Calculated properties

Formula; Symmetry; System; experimental value; Functional; Remark; Result
RaNiIO6; P312; -; -; r²SCAN shifted to the HSE06 gap; -; "long-wavelength refractive index 1.99; ε∞ 3.97; real part of the complex refractive index at 589 nm 2.13; Δn (long-wavelength limit) 0.216; optical birefringence at 589 nm 0.302; direct absorption onset at α = 1 μm⁻¹ 2.36 eV"
RbTaO3 (rubidium tantalum oxide); Pm-3m; -; -; LDA; doubtful; frequency of the lowest Γ-point optical mode (negative values denote imaginary frequencies) 65.66 cm-1
perovskite RbYbF3; -; -; -; r2SCAN; -; "PDOS(EF) of ytterbium 5d orbitals per eV per atom of Yb 0.003; PDOS(EF) of ytterbium 4f orbitals per eV per atom of Yb 3.18; PDOS(EF) of fluorine 2p orbitals per eV per atom of F 0.010"
Ga3Al3PAs5; P1; neutral Ga vacancy (site 2 of 3), 24-atom cell, from the pure elements; -; PBEsol; doubtful; energy of formation 3.22 eV
luberoite (Pt5Se4); -; (10-1) surface, Se termination above Pt, Se and Pt; -; r2SCAN; -; vertical relaxation of surface selenium (negative towards the centre of the slab) -0.10 Å
HfTiTa2B4; Pmm2; -; -; r2SCAN; -; calculated Eg^SOC 0.00 eV
MnFeSbO6; P42nm; -; -; r²SCAN+U; -; "B/G ratio 1.94; longitudinal elastic wave velocity (vl) 7.98 km/s; sound velocity vT (shear mode) 4.41 km/s; vm 4.91 km/s; θD 669 K; κph,min 2.0 W/m·K"
Zn3Al13 intermetallic; Amm2; -; -; r2SCAN; -; "C_abs/V of a small sphere in water (400–700 nm) 3.2 μm²/μm³; C_abs/V of a small sphere in water (700–1350 nm) 1.0 μm²/μm³"
KV2O4(SeO3); Pnma; -; -; r²SCAN+U; -; heat of formation -2.04 eV/atom
MgCd2O3 (magnesium cadmium oxide); Cmc21; (100) surface, 10.5 Å thick; -; r²SCAN+D3(BJ); -; specific surface energy 1.20 J/m2
layered perovskite Sr2RuO4; I4/mmm; -; a = 3.87, c = 12.74 Å (K2NiF4 type); revPBE; -; "a-axis length 3.915 Å; unit-cell parameter c 12.973 Å"
La3Sc intermetallic; I4/mmm; -; -; r2SCAN; -; "elastic shear modulus 18.7 GPa; modulus of elasticity in tension 46.5 GPa; transverse contraction ratio 0.24; mass density 5.72 g/cm³; B 30.1 GPa; elastic anisotropy (universal index) 0.99"
TlAuTe3 (thallium gold telluride); P21/m; elements: metals; -; r²SCAN+rVV10; -; ΔE for the lowest-energy site swap of two unlike atoms 0.64 eV
Rb2Cd2BiAs (rubidium cadmium bismuth arsenide); P4mm; -; -; r²SCAN+rVV10; -; heat of formation -0.46 eV/atom
AgGaSeS; Cc; -; AgGaSeS (alloy, I-42d): band gap = 2.33 eV (nanostructure, UV-vis absorption edge extrapolation); HSE06; -; calculated E_gap 1.80 eV
Hf2ZrRh6Ga3 intermetallic; Immm; -; -; PET-MAD-S 1.6 (machine-learned potential); -; "G_Hill 64.07 GPa; Young's modulus E in the Hill approximation 172.2 GPa; highest Gamma-point phonon wavenumber of the calculated cell 215.7 cm-1; ΔE_mix vs. I4/mmm HfRh2Ga and I4/mmm ZrRh2Ga -2.371 meV atom⁻¹; isotropic Poisson ratio (VRH) 0.344; aggregate compressional wave velocity VP 4.857 km/s"
SbSeCl; R-3m; sheet, 3 layers; -; rVV10; -; energy of cleavage 0.32 J/m2
Pt2Ga2Bi; I4/mmm; -; -; r2SCAN; -; calculated Eg^SOC 0.00 eV
AgHgF6 (silver mercury fluoride); P-1; neutral fluorine interstitial, 32-site supercell; -; r2SCAN; -; DOS near EF (about ±0.4 eV) 0.201 states/eV per atom
Na2Au2SeS; Amm2; -; -; r2SCAN; -; "hull distance 27 meV atom⁻¹; cohesive energy of the solid 3.15 eV/atom; mass density 6.29 g/cm³; ΔHf (incl. SOC) -0.723 eV/atom"
Ca4Al6O13; I-43m; holes; -; HSE06+SOC; The holes are so heavy that they may hop rather than move in bands, which the calculation assumes; "peak thermoelectric power factor per relaxation time at 300 K 1.1 ×10¹⁰ W/(m K² s); peak thermoelectric power factor per relaxation time at 600 K 1.4 ×10¹⁰ W/(m K² s); peak thermoelectric power factor per relaxation time at 900 K 2.6 ×10¹⁰ W/(m K² s)"
double perovskite NaLaMgTeO6; -; -; -; r2SCAN; -; volume 12.1 A^3/atom
Zr2NbZn6 intermetallic; P6/mmm; -; -; r2SCAN; -; "C_abs/V of a small sphere in water (400–700 nm) 17 μm²/μm³; C_abs/V of a small sphere in water (700–1350 nm) 5.1 μm²/μm³"
Zr2W3Si (zirconium tungsten silicide); P4332; -; -; r2SCAN; -; heat of formation -0.26 eV/atom